First-principles data

Co2LiSn (Fm-3m) was studied in r2SCAN meta-GGA, where its computed band gap equals 0.00 eV. Within HSE06 hybrid DFT, Na4CaCl6 (Cmcm) is found to have a computed band gap of 6.41 eV. Within HSE06 hybrid DFT, V2Cr2Al (C2/m) is found to have a computed band gap of 0.00 eV. CuFeSe2 (P-4m2) (on the lattice of MnFeSe2) was studied in rVV10, where its computed band gap equals 0.00 eV. In experiments on Gd4TiO4Se4 (C2/m), the band gap is 0.38 eV (polycrystal, transport gap). Gd4TiO4Se4 (C2/m) was studied in HSE06 hybrid DFT, where its computed band gap equals 1.31 eV. Cu3Co (R-3m) was studied in DFT (PBEsol), where its computed band gap equals 0.00 eV. Within HSE06 hybrid DFT, Ca2O (Fm-3m) is found to have a computed band gap of 1.05 eV. Within HISS+SOC, NbPt2Cu (Pmmm) is found to have a computed band gap of 0.00 eV. NiCrO4·H2O (C2/c) was studied in HSE06 hybrid DFT, where its computed band gap equals 3.31 eV. Within HSE06 hybrid DFT, Lu3CuO6 (P-1) is found to have a computed band gap of 2.02 eV. RbNa2ScCl6 (C2) was studied in HSE06 hybrid DFT, where its computed band gap equals 5.85 eV. Within HSE06 hybrid DFT, C17H13AgClN3S (P-1) is found to have a computed band gap of 3.67 eV. Rb2ZnBr4 (P21/c) was studied in HSE06 hybrid DFT, where its computed band gap equals 5.07 eV. Within DFT (PBEsol), Ru3Rh2Co7 (P3m1) is found to have a computed band gap of 0.00 eV. Within r2SCAN meta-GGA, hexagonal Mg2Ni (P6222) is found to have a computed band gap of 0.00 eV. AgB (P-3m1) was studied in DFT-LDA, where its computed band gap equals 0.00 eV.